Simulation summary

Task: estimate the r²SCAN result for ordered AlAs₀.₅P₀.₅ (R3̄m).
Answer: density of states within about 0.2 eV of the Fermi energy 0.289 states/eV per atom, average v_F 6.864 10⁵ m/s, G_VRH 56.19 GPa, Young's modulus (Voigt–Reuss–Hill average) 141.8 GPa, elastic modulus C11 174.2 GPa and elastic modulus C12 65.34 GPa

Task: estimate the LDA result for Nb₃ZrN₄ (P6̄m2) (with the lattice vectors of Hf₃ZrN₄).
Answer: density of states within about 0.2 eV of the Fermi energy 0.345 states/eV per atom

Q: What does optB86b-vdW give for LuIn₃ (Pm3̄m)?
A: The density of states within about 0.2 eV of the Fermi energy is 0.413 states/eV per atom.

Task: estimate the rSCAN result for ordered Ta₀.₅Nb₀.₅Si (P6̄m2).
Answer: density of states within about 0.2 eV of the Fermi energy 0.810 states/eV per atom and average v_F 4.116 10⁵ m/s

Task: estimate the PBEsol result for MoRu₂Al (P4/mmm) (with the lattice vectors of TiRu₂Al).
Answer: density of states within about 0.2 eV of the Fermi energy 0.625 states/eV per atom, average v_F 3.995 10⁵ m/s, direction-averaged Drude plasma frequency 4.860 eV, Drude ħω_p (ab-plane component) 4.526 eV, bare c-axis plasma frequency ω_p,c 5.467 eV and direction-averaged ρλ 10.18 10⁻¹⁶ Ω m²

Q: What does r²SCAN give for body-centered cubic Mo?
A: The density of states within about 0.2 eV of the Fermi energy is 0.565 states/eV per atom, the average v_F is 8.282 10⁵ m/s, the direction-averaged Drude plasma frequency is 8.629 eV and the direction-averaged ρλ is 6.299 10⁻¹⁶ Ω m².
As measured, it has a plasma energy of 5.78 eV (from infrared Drude fit, optical). As measured, Mo (Im-3m) has a product of resistivity and mean free path of 6.2 10⁻¹⁶ Ω m² (film, 295 K, by Fuchs' model, Fuchs-Sondheimer fit of resistivity against thickness).

Task: estimate the BLYP result for CaSn (Cmcm).
Answer: density of states within about 0.2 eV of the Fermi energy 0.473 states/eV per atom

Task: estimate the PBE result for the (100) surface of PtNiGeSi (Pmn21) (5.3 Å film).
Answer: density of states within about 0.2 eV of the Fermi energy 0.444 states/eV per atom

Q: What does LDA (VWN) give for TiNbAl₆ (Cmmm) (-1% strain applied along the [100] axis)?
A: The density of states within about 0.2 eV of the Fermi energy is 0.317 states/eV per atom.

Q: What does LAK give for InGaSbP₃ (P3m1)?
A: The density of states within about 0.2 eV of the Fermi energy is 0.132 states/eV per atom.

Q: What does r²SCAN give for VSnS₄ (Cmmm) (at 6 GPa)?
A: The density of states within about 0.2 eV of the Fermi energy is 0.237 states/eV per atom, the degree of spin polarisation around E_F is 67.14 % and the maximum local spin moment is 1.253 Bohr magnetons.

Task: estimate the rSCAN result for YHF (F4̄3m).
Answer: density of states within about 0.2 eV of the Fermi energy 0.398 states/eV per atom and average v_F 4.502 10⁵ m/s